Computed values

Al$_{0.69}$La$_{0.31}$O$_{1.5}$ glass by r²SCAN+rVV10 (remark: a learned potential made the glass) → average Al Born effective charge Z* 2.70 e, average La Born effective charge Z* 3.95 e, average O Born effective charge Z* -2.05 e
ScNiGa$_2$ deposited on AlGaN$_2$(0001) by r²SCAN with HSE06 band edges (remark: this method failed its lab check) → barrier height Φ$_{Bn}$ 2.05 eV, barrier height Φ$_{Bp}$ 2.13 eV
Mn$_3$Sn in P6$_3$/mmc by vdW-DF2 → G$_{iso}$ 38.2 GPa, polycrystalline Young's modulus E 99.3 GPa, Poisson's ratio of a randomly oriented polycrystal 0.298, C11 149 GPa, C12 56.0 GPa, C13 41.3 GPa; vs expt.: C13 18.1 GPa (hexagonal kagome, antiferromagnetic, single crystal, 300 K, resonant ultrasound spectroscopy)
hexagonal boron nitride, Mg–Be complex (MgB–BeB) by PBE0 (remark: Be_B–Mg_B(-1) has rearranged away from the named sites) → binding energy of the complex (Be$_{\mathrm{B}}$′ + Mg$_{\mathrm{B}}^{×}$ -> (Be$_{\mathrm{B}}$–Mg$_{\mathrm{B}}$)′, > 0 is attractive) 0.74 eV
Y$_3$Cu$_4$Si$_4$ in Immm by r2SCAN → Y 4d electron count per atom (filled states) 2.3, occupied Y 4d band centre relative to E$_F$ -2.74 eV, Cu 3d electron count per atom (filled states) 9.7, occupied Cu 3d band centre relative to E$_F$ -3.44 eV, Si 3p electron count per atom (filled states) 3.3, occupied Si 3p band centre relative to E$_F$ -2.94 eV
Cs$_5$Am$_2$S$_4$AtCl$_8$ in Immm by r²SCAN+rVV10 → maximum integrated spin magnetization within an atomic sphere 5.56 μ_B
Ho$_3$GaO$_6$ in Cmc2$_1$ by r2SCAN → Raman shift of the strongest line 652 1/cm, directionally averaged high-frequency permittivity 3.86
ordered K$_{0.2}$Na$_{0.8}$Cl in R-3m by r2SCAN → formation energy per atom -2.11 eV/atom